AlIn2Ca4 (space group R-3m, rhombohedral) was studied in DFT (r2SCAN), where its energy above hull equals 89 meV/atom, its cohesive energy equals 2.76 eV/atom, its states at Fermi level equals 0.35 per eV per atom, its unenhanced Sommerfeld coefficient equals 5.74 mJ/(mol K²) and its density equals 3.19 g/cm³. manganese(IV) oxide (MnO2) (space group P42/m, tetragonal) was studied in r2SCAN+U, where its isochoric heat capacity (50 K) equals 3.0 J/(mol K), its isochoric heat capacity (100 K) equals 12.3 J/(mol K), its isochoric heat capacity (200 K) equals 35.4 J/(mol K), its isochoric heat capacity (298 K) equals 50.7 J/(mol K), its isochoric heat capacity (600 K) equals 67.2 J/(mol K) and its isochoric heat capacity (1000 K) equals 72.0 J/(mol K). Experimentally, MnO2 (β, P42/mnm) has a heat capacity of 54 J/(mol K) (298 K). Within DFT (r2SCAN), InAu2Y (space group P63/mmc, hexagonal) is found to have an energy above hull of 0.0 meV/atom, a cohesive energy of 4.11 eV/atom, a states at Fermi level of 0.46 per eV per atom, an unenhanced Sommerfeld coefficient of 4.40 mJ/(mol K²), a density of 11.42 g/cm³ and a formation energy with spin-orbit coupling of -0.792 eV/atom. Pt2Eu (space group Fd-3m, cubic) was studied in DFT (r2SCAN), where its vibrational entropy (50 K) equals 21.6 J/(mol K), its vibrational entropy (100 K) equals 57.3 J/(mol K), its vibrational entropy (200 K) equals 103.8 J/(mol K), its vibrational entropy (298 K) equals 132.6 J/(mol K), its vibrational entropy (600 K) equals 184.2 J/(mol K) and its vibrational entropy (1000 K) equals 222.3 J/(mol K). Within DFT (r2SCAN), Os4Er3Ge13 (space group Pm-3n, cubic) (remark: 4f levels left out) is found to have an energy above hull of 32 meV/atom, a states at Fermi level of 0.32 per eV per atom, an unenhanced Sommerfeld coefficient of 15.0 mJ/(mol K²), a density of 10.08 g/cm³ and a formation energy with spin-orbit coupling of -0.323 eV/atom. NiAs-type titanium monoantimonide (TiSb) (space group P63/mmc, hexagonal) was studied in DFT (r2SCAN), where its energy above hull equals 0.0 meV/atom, its cohesive energy equals 4.18 eV/atom, its states at Fermi level equals 0.77 per eV per atom, its unenhanced Sommerfeld coefficient equals 3.64 mJ/(mol K²), its density equals 6.39 g/cm³ and its formation energy with spin-orbit coupling equals -0.567 eV/atom. When TiSb (P63/mmc) is measured, the formation enthalpy is -126.6 kJ/mol, or -0.6561 eV/atom (powder, 298 K, high-temperature direct synthesis calorimetry). Within DFT (r2SCAN), SnAg5La6 (space group Immm, orthorhombic) is found to have an energy above hull of 38 meV/atom, a cohesive energy of 3.79 eV/atom, a states at Fermi level of 0.99 per eV per atom, an unenhanced Sommerfeld coefficient of 28.1 mJ/(mol K²), a density of 7.27 g/cm³ and a formation energy with spin-orbit coupling of -0.364 eV/atom. Within PBEsol+DMFT, AlCu3Nb2 (space group P63/mmc, hexagonal) is found to have an electronic heat capacity coefficient γ of 27.198 mJ/(mol K²). Mo2C (space group I4/mcm) was studied in PBEsol+DMFT, where its electronic heat capacity coefficient γ equals 5.160 mJ/(mol K²). Experiment gives Mo2C (Pbcn) a Sommerfeld coefficient of 5.61 mJ/(mol K²) (at a low temperature, from the heat capacity, on a polycrystal). ZnAuNb4C2 (space group P-6m2, hexagonal) was studied in DFT (r2SCAN), where its energy above hull equals 52 meV/atom, its cohesive energy equals 6.18 eV/atom, its states at Fermi level equals 0.52 per eV per atom, its unenhanced Sommerfeld coefficient equals 9.84 mJ/(mol K²), its density equals 9.26 g/cm³ and its formation energy with spin-orbit coupling equals -0.457 eV/atom. Sn4Au4Sr3 (space group Immm, orthorhombic) was studied in DFT (r2SCAN), where its energy above hull equals 46 meV/atom, its cohesive energy equals 3.58 eV/atom, its states at Fermi level equals 0.40 per eV per atom, its unenhanced Sommerfeld coefficient equals 10.2 mJ/(mol K²), its density equals 8.59 g/cm³ and its formation energy with spin-orbit coupling equals -0.674 eV/atom. Co2Al3Si (space group Pn-3m) was studied in DFT (PBEsol), where its mean linear thermal expansion coefficient at 300 K equals 9.424 10⁻⁶/K, its mean Grüneisen parameter at 300 K equals 1.490, its heat capacity at constant pressure at 300 K equals 136.80 J/(mol K) and its entropy at 298.15 K equals 148.62 J/(mol K). Within DFT (r2SCAN), Mo2WVNb (space group P21/m, monoclinic) is found to have an energy above hull of 48 meV/atom, a cohesive energy of 6.14 eV/atom, a states at Fermi level of 0.53 per eV per atom, an unenhanced Sommerfeld coefficient of 6.20 mJ/(mol K²), a density of 11.04 g/cm³ and a formation energy with spin-orbit coupling of -0.068 eV/atom. AuRu2La3 (space group P4/mmm, tetragonal) was studied in DFT (r2SCAN), where its energy above hull equals 80 meV/atom, its cohesive energy equals 5.02 eV/atom, its states at Fermi level equals 0.36 per eV per atom, its unenhanced Sommerfeld coefficient equals 5.10 mJ/(mol K²), its density equals 9.48 g/cm³ and its formation energy with spin-orbit coupling equals -0.385 eV/atom. Within DFT (r2SCAN), InAsO4·H2O (space group P-1, triclinic) is found to have a vibrational entropy (50 K) of 10.8 J/(mol K), a vibrational entropy (100 K) of 39.6 J/(mol K), a vibrational entropy (200 K) of 99.0 J/(mol K), a vibrational entropy (298 K) of 150.3 J/(mol K), a vibrational entropy (600 K) of 264.6 J/(mol K) and a vibrational entropy (1000 K) of 362.7 J/(mol K). Within PBEsol+DMFT at 600 K with a fixed double counting, Pd13Ni2 (space group P-1, triclinic) is found to have a magnetic ions' share of the states at the poorer edge of the gap by DMFT, taken as 0 if there is no gap or a wide band sets it of 0.00 % and an electronic heat capacity coefficient by DMFT of 118.0 mJ/(mol K²). cotunnite (PbCl2) (space group Pnma) (at 4 GPa) was studied in DFT (PBEsol), where its lowest optical phonon at the zone centre (negative if imaginary) equals 29.30 cm⁻¹, its mean linear thermal expansion coefficient at 300 K equals 17.22 10⁻⁶/K, its mean Grüneisen parameter at 300 K equals 1.640, its heat capacity at constant pressure at 300 K equals 73.74 J/(mol K) and its entropy at 298.15 K equals 123.03 J/(mol K). Experiment gives PbCl2 (C23, Pnma) at ambient pressure a heat capacity of 77.1 J/(mol K) (298.15 K). Experiment gives PbCl2 (Pnma) at ambient pressure a linear thermal expansion coefficient of 31 10⁻⁶/K (293 to 393 K). Experiment gives PbCl2 (orthorhombic, Pnma) at ambient pressure a standard entropy of 136 J/(mol K). Within DFT (r2SCAN), Hf4Pd15Al (space group P4/mmm) is found to have an energy above hull of 0.0 meV/atom, a cohesive energy of 5.37 eV/atom, a states at Fermi level of 0.09 per eV per atom, an unenhanced Sommerfeld coefficient of 4.2 mJ/(mol K²), a density of 12.5 g/cm³ and a formation energy with spin-orbit coupling of -0.844 eV/atom. Within DFT (r2SCAN), GaCu2Rh5B2 (space group P4/mbm, tetragonal) is found to have an energy above hull of 48 meV/atom, a cohesive energy of 5.34 eV/atom, a states at Fermi level of 0.50 per eV per atom, an unenhanced Sommerfeld coefficient of 11.7 mJ/(mol K²) and a density of 10.04 g/cm³. D019 GaTi3 (space group P63/mmc, hexagonal) was studied in PBEsol+DMFT at 600 K with a fixed double counting, where its magnetic ions' share of the states at the poorer edge of the gap by DMFT, taken as 0 if there is no gap or a wide band sets it equals 0.00 % and its electronic heat capacity coefficient by DMFT equals 8.76 mJ/(mol K²). Within PBEsol+DMFT, V2NAs (space group P63/mmc, hexagonal) is found to have an electronic heat capacity coefficient γ of 11.872 mJ/(mol K²). Within PBEsol+DMFT, Pt3Rh (space group Fmmm, orthorhombic) is found to have an electronic heat capacity coefficient γ of 21.304 mJ/(mol K²). ordered SrHf0.25Zr0.75O3 (space group P-1, triclinic) was studied in DFT (r2SCAN), where its isochoric heat capacity (50 K) equals 19.5 J/(mol K), its isochoric heat capacity (100 K) equals 49.5 J/(mol K), its isochoric heat capacity (200 K) equals 85.5 J/(mol K), its isochoric heat capacity (298 K) equals 102.0 J/(mol K), its isochoric heat capacity (600 K) equals 118.0 J/(mol K) and its isochoric heat capacity (1000 K) equals 122.0 J/(mol K). Within r2SCAN+U, Ni2SrF6 (space group P-31m, trigonal) is found to have a vibrational entropy (50 K) of 18.9 J/(mol K), a vibrational entropy (100 K) of 63.0 J/(mol K), a vibrational entropy (200 K) of 153.9 J/(mol K), a vibrational entropy (298 K) of 225.9 J/(mol K), a vibrational entropy (600 K) of 369.9 J/(mol K) and a vibrational entropy (1000 K) of 482.4 J/(mol K). Within DFT (r2SCAN), IrScBa3O6 (space group R-3c, rhombohedral) is found to have a vibrational entropy (50 K) of 23 J/(mol K), a vibrational entropy (100 K) of 79 J/(mol K), a vibrational entropy (200 K) of 185 J/(mol K), a vibrational entropy (298 K) of 270 J/(mol K), a vibrational entropy (600 K) of 442 J/(mol K) and a vibrational entropy (1000 K) of 579 J/(mol K). Within DFT (r2SCAN), Rh8HfSb2 (space group Immm, orthorhombic) is found to have an energy above hull of 55 meV/atom, a cohesive energy of 5.43 eV/atom, a states at Fermi level of 0.68 per eV per atom, an unenhanced Sommerfeld coefficient of 17.7 mJ/(mol K²), a density of 11.76 g/cm³ and a formation energy with spin-orbit coupling of -0.430 eV/atom. Within DFT (PBEsol), GaCuSeS (space group Cc, monoclinic) is found to have a mean linear thermal expansion coefficient at 300 K of 7.558 10⁻⁶/K, a mean Grüneisen parameter at 300 K of 0.924, a heat capacity at constant pressure at 300 K of 92.64 J/(mol K) and an entropy at 298.15 K of 131.20 J/(mol K). Within DFT (r2SCAN), Sn3GaSr4 (space group Pmm2, orthorhombic) is found to have an energy above hull of 15 meV/atom, a cohesive energy of 3.21 eV/atom, a states at Fermi level of 0.27 per eV per atom, an unenhanced Sommerfeld coefficient of 5.04 mJ/(mol K²), a density of 4.74 g/cm³ and a formation energy with spin-orbit coupling of -0.740 eV/atom. Within DFT (r2SCAN), Cu2RhHf3 (space group Cmmm, orthorhombic) is found to have an energy above hull of 56 meV/atom, a cohesive energy of 5.76 eV/atom, a states at Fermi level of 0.82 per eV per atom, an unenhanced Sommerfeld coefficient of 11.64 mJ/(mol K²), a density of 12.56 g/cm³ and a formation energy with spin-orbit coupling of -0.383 eV/atom. Sn2AgCuBa (space group I-4m2, tetragonal) was studied in DFT (r2SCAN), where its energy above hull equals 52 meV/atom, its cohesive energy equals 3.44 eV/atom, its states at Fermi level equals 0.37 per eV per atom, its unenhanced Sommerfeld coefficient equals 4.30 mJ/(mol K²), its density equals 7.10 g/cm³ and its formation energy with spin-orbit coupling equals -0.374 eV/atom. Within DFT (r2SCAN), RhMg2Sc (space group Cmcm, orthorhombic) is found to have an energy above hull of 99 meV/atom, a cohesive energy of 3.66 eV/atom, a states at Fermi level of 0.55 per eV per atom, an unenhanced Sommerfeld coefficient of 5.24 mJ/(mol K²) and a density of 4.16 g/cm³. Within DFT (r2SCAN), Zr3PrF15 (space group R3m, rhombohedral) is found to have an isochoric heat capacity (50 K) of 86 J/(mol K), an isochoric heat capacity (100 K) of 205 J/(mol K), an isochoric heat capacity (200 K) of 342 J/(mol K), an isochoric heat capacity (298 K) of 399 J/(mol K), an isochoric heat capacity (600 K) of 452 J/(mol K) and an isochoric heat capacity (1000 K) of 466 J/(mol K).